Experimental results

Researchers measured CO2 (pyrite type, Pa-3, 12 atoms per cell, solid) and found that its volume of the conventional unit cell is 178 Å³.
When SrF2 (Fm-3m, 12 atoms per cell, 298 K) is measured, the volume of the conventional unit cell is 195 Å³.
Researchers measured Ti (β (bcc), Im-3m, 2 atoms per cell, above 900 °C) and found that its volume of the conventional unit cell is 36 Å³.
Researchers measured NiAl (CsCl type, Pm-3m, Z = 1, phase in Cr-NiAl eutectic) and found that its volume of the conventional unit cell is 24 Å³.
Researchers measured ZrO2 (cubic fluorite, Fm-3m, Z = 4, 2683 K, in neutral atmosphere) and found that its volume of the conventional unit cell is 146 Å³.
Researchers measured LiF (Fm-3m, Z = 4, single crystal, equal to 2d of 200 planes) and found that its volume of the conventional unit cell is 65 Å³.
When LiN3(H2O) (P63/mcm, 42 atoms per cell, X-ray diffraction) is measured, the volume of the conventional unit cell is 415 Å³.
When CeSi2Au2 (I4/mmm, Z = 2, diffraction) is measured, the volume of the conventional unit cell is 189 Å³.